Calculated properties

compound	symmetry	case	method	remark	result	experimental value
Zr₂SbSe₂	R-3m, rhombohedral	-	r2SCAN+rVV10	-	electrons per atom (filled shells, Zr 4d) 2.9; electrons per atom (filled shells, Sb 5s) 1.5; band centre from the Fermi level (filled shells, Sb 5s) -10.49 eV; electrons per atom (filled shells, Sb 5p) 3.8; band centre from the Fermi level (filled shells, Sb 5p) -3.69 eV; electrons per atom (filled shells, Se 4p) 4.5	-
Mn2Ir5GeB2	P4/mbm	-	DFT-r2SCAN	-	mean Bader basin volume (Mn) 10.1 Å³; mean Bader basin volume (Ir) 16.9 Å³; mean Bader basin volume (Ge) 11.0 Å³; mean Bader basin volume (B) 6.1 Å³	-
NbAgLi₂S₄	Pmn2₁, orthorhombic	-	DFT-r2SCAN	-	distance to the next valence band 0.00 eV	-
CaScPu2O8	P2	-	r2SCAN+U	-	other spins edge below the valence band top 0.84 eV; other spins edge above the conduction band bottom 1.03 eV	-
dimolybdenum trioxide	R-3c, rhombohedral	-	DFT-r2SCAN	-	formation energy -1.9 eV per atom	-
InAsO₄·H₂O	P-1, triclinic	-	DFT-r2SCAN	-	electron density of states mass 0.38 m_e; effective density of conduction states at 300 K 5.9e+18 per cm³; distance to the next conduction band 2.58 eV; hole mass 4.4 m_e; hole density of states mass 5.1 m_e; effective density of valence states at 300 K 2.9e+20 per cm³	-
amorphous hafnium-silicon-nitrogen-oxygen (18.2 at.% Hf, 18.2 at.% Si, 18.2 at.% N and 45.5 at.% O)	-	titanium dopant on a hafnium site, mean over sites	DFT-r2SCAN	the same calculation in HSE06 failed its lab check in oxides; a learned potential made the glass	transition level above valence band (+1/0) 0.01 eV; transition level above valence band (0/-1) 2.47 eV; transition level above valence band (-1/-2) 3.31 eV	-
In₃Hf₅	P6₃/mcm, hexagonal	interstitial oxygen	DFT-r2SCAN	-	binding energy of one added O atom 5.44 eV; volume that one added O atom takes up -4.7 Å³; change of the cell's net moment with one O atom added 0.00 μB	-
Ba₅As₂OSe	Cmc2₁, orthorhombic	-	r2SCAN+rVV10	-	distance to the next valence band 0.04 eV	-
amorphous hafnium-oxygen (33.3 at.% Hf and 66.7 at.% O)	-	interstitial magnesium, mean over sites	DFT-HSE06	this method failed its lab check; a learned potential made the glass; only 2 of 6 sites gave a value	effective correlation energy U (charge +1) -0.11 eV	-
α-diplatinum silicide	-	-	WC	-	formation energy -0.7 eV per atom	formation enthalpy = -190 kJ/mol (298.15 K, calorimetry)
CaLiSb	Pnma, orthorhombic	temperature: 300	DFT-HSE06	-	lattice thermal conductivity in its best direction at 300 K by the Boltzmann equation in HSE06 4.24 W/(m K); mean lattice thermal conductivity with one isotope of each element at 300 K by the Boltzmann equation in HSE06 3.74 W/(m K); share of the heat-carrying phonons' scattering that is by four-phonon collisions at 300 K by the Boltzmann equation in HSE06 8.8 %; free path beyond which half of the heat is carried at 300 K by the Boltzmann equation in HSE06 29.0 nm; lattice thermal conductivity along a at 300 K by the Boltzmann equation in HSE06 4.06 W/(m K); lattice thermal conductivity along b at 300 K by the Boltzmann equation in HSE06 4.24 W/(m K)	-
Zr4C2O	C2/m	-	DFT-r2SCAN	-	states at the Fermi level per eV per atom of its element (Zr 4d) 0.51; states at the Fermi level per eV per atom of its element (C 2p) 0.070; states at the Fermi level per eV per atom of its element (O 2p) 0.058	-
AgKF₂	P6₃/mmc, hexagonal	-	DD-PBE0	-	calculated band gap 5.9 eV	-
amorphous Ge₀.₃₅As₀.₃₃Se₀.₃₂	-	-	r2SCAN+rVV10	a learned potential made the glass	harmonic heat capacity (500 K) 0.324 J/(g K); harmonic heat capacity (600 K) 0.326 J/(g K)	-
Y₂N	R-3m, rhombohedral	-	optB86b-vdW	-	volume 21 Å³ per atom	-
Pb₂In₄Cd₂Mn	C2/m, monoclinic	-	DFT-r2SCAN	-	shear modulus 10 GPa; Young's modulus 28 GPa	-
SnO₂ (100) (P4₂/mnm)/TbN (100) (Fm-3m) heterojunction	-	-	r2SCAN+rVV10 with HSE06 band edges	4f levels left out	valence offset (film less substrate) -3.17 eV; conduction offset (film less substrate) -1.05 eV	-
Pb₃SiGe₄	R3m, rhombohedral	-	optB88-vdW	-	formation energy 0.2 eV per atom	-
Ca₈AsP₃I₄	R-3m, rhombohedral	carbon dopant on an arsenic site, in the growth that favours it most	r2SCAN+rVV10 with HSE06 band edges	-	formation energy with Fermi level in mid gap 1.57 eV	-
ZnPt₂Au	P4/mmm, tetragonal	-	DFT-HSE06	-	elastic Debye temperature 241.1 K	-
ordered In₀.₅Al₀.₅N	I-42d, tetragonal	-	DFT-r2SCAN	-	formation energy -0.8 eV per atom	-
Sn₂Al₂PtIrY₃	Amm2, orthorhombic	-	DFT-r2SCAN	-	interband ε2 (0.5 eV) 26; interband ε2 (0.75 eV) 25; interband ε2 (1 eV) 26; interband ε2 (1.25 eV) 23; interband ε2 (1.5 eV) 17; interband ε2 (2 eV) 17	-
Pt₅YGe	P4/mmm, tetragonal	-	DFT-r2SCAN	-	electrons per atom (filled shells, Ge 4p) 2.8; band centre from the Fermi level (filled shells, Ge 4p) -4.77 eV	-